Ti₂VIr (space group Ama2), (111) slab, TiV termination above TiV and 2 Ir / DFT (r2SCAN) / work function 3.79 eV
Fe₄CoSiB₂ (space group I4/mcm), (112) slab / DFT (r2SCAN) / work function 4.25 eV
IrSb (space group P63/mmc), (0001) surface, ending in Ir over Sb / DFT (r2SCAN) / work function 4.57 eV
monoclinic 1T'-WTe₂, isolated sheet, 2L / rVV10 / work function 4.63 eV; vs observed: WTe2 (Pmn21): work function 4.9 eV ((001) face, laser ARPES)
Y₄Ni₃Al (space group Pmm2), (011) slab, Y termination above Al / DFT (r2SCAN) / work function 3.59 eV
V₂GaC MAX phase, (101̄1) slab, C termination above Ga / DFT (r2SCAN) / work function 4.73 eV
A15 Nb₃Os (space group Pm3̄n), (321) slab / DFT (PBEsol) / work function 3.93 eV
VIr2Zn (space group P4/mmm), (110) surface, 7.9 Å film / HSEsol / work function 5.06 eV
BaLa₅Te₈ (space group I4̄), (100) slab, half a layer of Te termination above La / r2SCAN+rVV10 / work function 3.31 eV
GdSi, (010) slab, roughly 8 Å in thickness, outermost Gd sites occupied by Ti / hybrid DFT (HSE06) / work function 4.49 eV
Hf₂Au₃ (space group P4/nmm), (100) slab, 5.3-Å-thick slab / TM / work function 4.12 eV
AsTe₂ (space group P3̄m1), (101̄0) slab, 14.3-Å-thick slab / HLE17 / work function 5.67 eV